DFT results

[r2SCAN meta-GGA] RuRh₃Co₂ [P3m1, trigonal]: volume per atom = 12.9 Å³ per atom
[r²SCAN + SOC] perovskite SrTaO₂N, holes in the valence band (remark: The undoped crystal's own electrons and holes change the coefficient by 10 μV/K or more up to 10¹⁸ per cm³ at 900 K, and the second set's often at heavier doping and lower temperature too. Those values hang on the gap, and on giving electrons and holes the same relaxation time. r2SCAN usually makes a gap too narrow. HSE06 gives these bands a gap of 1.94 eV): thermopower S with 1e+18 carriers/cm³ at 600 K = 602 μV K⁻¹, thermopower S with 1e+19 carriers/cm³ at 600 K = 406 μV K⁻¹, thermopower S with 1e+20 carriers/cm³ at 600 K = 224 μV K⁻¹, thermopower S with 1e+21 carriers/cm³ at 600 K = 91 μV K⁻¹
[r²SCAN+rVV10 shifted to the HSE06 gap] Cs₂B₁₂Br₁₂ [R3̄, rhombohedral]: absorption threshold for vertical transitions at α = 1 μm⁻¹ = 4.55 eV, calculated blueshift of the absorption onset from the bandgap = 0.66 eV, absorption threshold for vertical transitions at α = 10 μm⁻¹ = 6.38 eV, 589 nm absorption coefficient due to k-conserving transitions = 0.00 per μm, photovoltaic efficiency limit of a 0.5 μm film from direct optical transitions = 0.0 %
[r²SCAN+U] NiGeF6 [P-31c], at 300 K: frequency ω at which the normalized cumulative κ_L of 100 nm grains reaches 50% = 83 cm^-1, frequency ω at which the normalized cumulative κ_L of 100 nm grains reaches 90% = 201 cm^-1
[DFT (PBEsol)] Sr2IrAuIn4 [Amm2], (010) surface, 9.0 Å film: DOS within ~0.2 eV of E_F = 0.588 states/eV per atom
[r2SCAN meta-GGA] Cu₆InAl [Pmm2, orthorhombic]: average Bader charge of Cu = -0.31 e, average Bader charge of In = 0.40 e, average Bader charge of Al = 1.48 e
[DFT (PBEsol)] ScPdCuSn [F4̄3m, cubic] (remark: without LO-TO splitting): maximum zone-center phonon frequency (no LO-TO splitting) = 220 cm^-1
[r2SCAN meta-GGA] BaSr₂Ca₂F₁₀ [I4/mmm, tetragonal]: mean atoms-in-molecules (AIM) basin volume for Ba = 23.1 Å^3, mean atoms-in-molecules (AIM) basin volume for Sr = 16.1 Å^3, mean atoms-in-molecules (AIM) basin volume for Ca = 12.0 Å^3, mean atoms-in-molecules (AIM) basin volume for F = 15.4 Å^3
[r2SCAN meta-GGA] ZnAl₂ [I4/mmm, tetragonal]: mean atoms-in-molecules (AIM) basin volume for Zn = 17.0 Å^3, mean atoms-in-molecules (AIM) basin volume for Al = 14.7 Å^3
[r²SCAN + SOC] langasite-type Ba₃Ga₂Ge₄O₁₄, holes in the valence band (remark: The holes are so heavy that they may hop rather than move in bands, which the calculation assumes): thermopower S with 1e+18 carriers/cm³ at 600 K = 809 μV K⁻¹, thermopower S with 1e+19 carriers/cm³ at 600 K = 611 μV K⁻¹, thermopower S with 1e+20 carriers/cm³ at 600 K = 412 μV K⁻¹, thermopower S with 1e+21 carriers/cm³ at 600 K = 215 μV K⁻¹
[r2SCAN meta-GGA] Mg₂SnSiAs₄ [I4̄, tetragonal]: hole effective mass m_h* harmonically averaged over directions = 0.299 m₀
[HSE06 hybrid DFT] Zr₂WO₄(PO₄)₂ [Pbcn, orthorhombic], C(O), on the 8d position, fractional coordinates 0.07, 0.35, 0.87: (4+/3+) thermodynamic transition level above the valence band edge = 1.67 eV, (4+/3+) thermodynamic transition level below the conduction band edge = 3.61 eV, (+/0) thermodynamic transition level above the valence band edge = 2.86 eV, (+/0) thermodynamic transition level below the conduction band edge = 2.42 eV, (0/-) thermodynamic transition level above the valence band edge = 3.30 eV, (0/-) thermodynamic transition level below the conduction band edge = 1.97 eV
[OFR2] MoPt5 [P-62m]: enthalpy of formation = -0.18 eV per atom
[r²SCAN+rVV10] LaCrTe₃ [Pnma, orthorhombic]: 44 component of the elastic stiffness tensor in Voigt notation = 38.5 GPa, 55 component of the elastic stiffness tensor in Voigt notation = 33.7 GPa, 66 component of the elastic stiffness tensor in Voigt notation = 47.0 GPa
[r²SCAN+U] U3O6S2 [Amm2]: density-of-states mass of conduction electrons = 16 m₀, N_c at 300 K = 1.6e+21 per cm³, energy separation to the next conduction band of the same spin = 0.00 eV, effective mass (holes) = 0.60 m₀, valence-band density-of-states effective mass = 0.87 m₀, N_v at 300 K = 2.1e+19 per cm³
[r2SCAN meta-GGA] Mg₂Pt₃Al [P3̄m1, trigonal]: platinum 5d occupation number per atom = 9.3, occupied Pt 5d band centre relative to E_F = -3.75 eV, aluminum 3p occupation number per atom = 2.6, occupied Al 3p band centre relative to E_F = -4.45 eV
[r2SCAN meta-GGA] Fe₂Se₃ [Pmmn, orthorhombic]: largest atom-resolved magnetic moment = 3.28 μB, volume magnetization μ_0M = 0.00 T, E(lowest non-FM order) − E(FM) = -452 meV per magnetic atom
[r²SCAN+rVV10] Pb₂US₄ [Pbam, orthorhombic]: nearest-neighbour bond length d(U–S) = 2.67 Å, nearest-neighbour bond length d(Pb–S) = 2.87 Å
[r2SCAN meta-GGA] Gd₃Mg₃InGa₂ [P6̄2m, hexagonal]: N_5d(E_F) of Gd in states/(eV·Gd atom) = 0.21, N_4f(E_F) of Gd in states/(eV·Gd atom) = 0.011, N_5s(E_F) of In in states/(eV·In atom) = 0.002, N_5p(E_F) of In in states/(eV·In atom) = 0.074, N_4s(E_F) of Ga in states/(eV·Ga atom) = 0.002, N_4p(E_F) of Ga in states/(eV·Ga atom) = 0.11
[HSE06 hybrid DFT] HgCdS₂ [R3m, rhombohedral]: calculated minimum vertical gap between the valence and conduction bands = 1.12 eV, calculated E_gap with SO coupling = 1.10 eV, calculated direct band gap with SOC = 1.10 eV
[r2SCAN meta-GGA] MgZnSe₂ [Pmn2₁, orthorhombic]: r²SCAN bandgap excluding SOC = 2.56 eV
[r2SCAN meta-GGA] Ti₃IrN [Imma, orthorhombic], 193Ir Mössbauer parameters: isomer shift (IS) at the Ir site relative to Ir metal = 1.99 mm/s
[HSE06 + SOC] BaAg2SiSe4 [I-42m]: intrinsic thermopower at 600 K = -412 μV K⁻¹, intrinsic thermopower at 900 K = -287 μV K⁻¹
[PET-OMat-S (machine-learned potential)] Cd₂InSbO₆ [R3, rhombohedral]: c44 = 57.11 GPa, Poisson's ratio from the Hill-averaged bulk and shear moduli = 0.307, polycrystalline P-wave velocity = 5.573 km s⁻¹, v_t (polycrystal) = 2.938 km s⁻¹, Debye temperature derived from elastic moduli = 414.9 K
[r2SCAN meta-GGA] MnFe2Ni9 [P4/mmm]: manganese 3d occupation number per atom = 5.7, occupied Mn 3d band centre relative to E_F = -2.69 eV, iron 3d occupation number per atom = 6.6, occupied Fe 3d band centre relative to E_F = -3.76 eV, nickel 3d occupation number per atom = 8.8, occupied Ni 3d band centre relative to E_F = -2.41 eV
[DFT-LDA] TaRh₂ [P2₁/m, monoclinic]: DOS within ~0.4 eV of E_F = 0.659 states/eV per atom
[r²SCAN with HSE06 band edges] CdZn₃S₄ [P4̄3m, cubic], S(Cd): zero-phonon transition energy for hole capture by the q = -1 defect = 1.93 eV, E_rel (h⁺ capture at q = -1) = 1.18 eV, mean phonon energy ħω for hole capture at q = -1 = 12 meV, lower bound on the Huang–Rhys factor S for hole capture in charge state -1 = 97.0, classical barrier ΔE_b for non-radiative hole capture in the -1 charge state = 0.12 eV, free-to-bound emission peak (radiative hole capture, initial q = -1) = 0.76 eV
[r2SCAN meta-GGA] Sr5AgGa2 [I4/mcm]: spectral reflectance R(λ) at 450 nm = 59 %, spectral reflectance R(λ) at 550 nm = 63 %, spectral reflectance R(λ) at 633 nm = 57 %, spectral reflectance R(λ) at 650 nm = 57 %
[r²SCAN, harmonic] Mg₂GeO₄ [P3̄m1, trigonal]: lowest optical phonon frequency ω_opt(Γ) in r2SCAN (< 0 if imaginary) = 130 cm^-1, highest Γ-point phonon frequency without LO-TO splitting (r2SCAN) = 802 cm^-1, DFT (r2SCAN) frequency of the lowest-lying period-doubling lattice mode (imaginary taken as negative) = 84 cm^-1, most negative vibrational frequency with the r2SCAN meta-GGA (0 if all frequencies are real) = 0 cm^-1, highest lattice vibrational frequency from the r2SCAN meta-GGA = 881 cm^-1, first moment of the normalized r2SCAN phonon density of states = 406 cm^-1; vs observed: Mg2GeO4 (Fd-3m): highest zone-centre phonon = 777 cm⁻¹ (powder, Raman)
[r2SCAN meta-GGA] Fe₂Pt₅Ga [Pbam, orthorhombic]: average Bader charge of Fe = 0.97 e, average Bader charge of Pt = -0.56 e, average Bader charge of Ga = 0.86 e
[r2SCAN meta-GGA] La₇PN₅ [Cmcm, orthorhombic]: modulus of rigidity (G) = 48.8 GPa, Young's modulus = 126 GPa, Poisson ratio (ν) = 0.29, ρ_calc = 6.63 g/cm^3, bulk modulus (K) = 98.2 GPa, universal anisotropy factor A_U = 0.08
[r2SCAN meta-GGA] Na₂CeBiS₄ [P2/m, monoclinic]: b-axis hole effective mass = 19 m₀